Calculated properties

MgSb2Se4 in Cmc21 / hybrid DFT (HSE06) / theoretical lowest direct bandgap 1.75 eV
triclinic Te₃SeO₈ in P1̄ / hybrid DFT (HSE06) / theoretical lowest direct bandgap 4.01 eV / theoretical SOC-corrected band gap 3.90 eV
Mn7FeO10Cl3 in Fm-3m / hybrid DFT (HSE06) / theoretical lowest direct bandgap 2.93 eV
monoclinic CsCm₂Ti₂NbO₁₀ in Cm / hybrid DFT (HSE06) / theoretical lowest direct bandgap 3.13 eV / theoretical SOC-corrected band gap 2.86 eV
triclinic C₁₈H₁₄N₄ in P1̄ / hybrid DFT (HSE06) / theoretical lowest direct bandgap 3.78 eV / theoretical SOC-corrected band gap 3.73 eV
monoclinic hydrogen trititanate (Ti₃O₅(OH)₂) in C2/m / hybrid DFT (HSE06) / theoretical lowest direct bandgap 4.97 eV; vs observed: Ti3O5(OH)2 (layered trititanate, C2/m): band gap 3.65 eV (nanostructure, UV-vis diffuse reflectance)
monoclinic NbSnBaN₃ in C2 / DFT (r2SCAN) / theoretical lowest direct bandgap 1.59 eV
Tl3TbAs2O6 in P-3m1 / hybrid DFT (HSE06) (remark: 4f levels left out) / theoretical lowest direct bandgap 3.52 eV / theoretical SOC-corrected band gap 3.23 eV / theoretical minimum vertical band gap in the presence of SOC 3.34 eV
BaTm2ZnO5 in Pnma / hybrid DFT (HSE06) (remark: 4f levels left out) / theoretical lowest direct bandgap 4.75 eV
rhombohedral Mn₂AgLiBr₆ in R3 / hybrid DFT (HSE06) / theoretical lowest direct bandgap 4.16 eV
monoclinic Al₃YN₄ in Cm / GW (G0W0 from r2SCAN) / theoretical lowest direct bandgap 4.68 eV / VBM quasiparticle weight Z 0.78 / renormalisation factor Z at the conduction-band minimum 0.82 / theoretical SOC-corrected band gap 4.10 eV / theoretical minimum vertical band gap in the presence of SOC 4.68 eV
tetragonal ZnBePo₂ in I4̄2d / HSE06+D3 / theoretical lowest direct bandgap 1.65 eV / theoretical SOC-corrected band gap 0.79 eV / mass density 7.65 g/cm³ / E_hull (compound itself excluded from the hull) 6 meV per atom
triclinic PuCuAg₂Cl₈ in P1̄ / hybrid DFT (HSE06) / theoretical lowest direct bandgap 1.37 eV
orthorhombic CdSeO₃·H₂O in Pnma / r2SCAN+rVV10 / theoretical lowest direct bandgap 4.56 eV
tetragonal ordered Mg₀.₇₅Hg₀.₂₅Te in I4̄2m / hybrid DFT (HSE06) / theoretical lowest direct bandgap 2.30 eV
K3TlCr2O8 in P-3m1 / hybrid DFT (HSE06) / theoretical lowest direct bandgap 3.60 eV / theoretical SOC-corrected band gap 3.45 eV / theoretical minimum vertical band gap in the presence of SOC 3.51 eV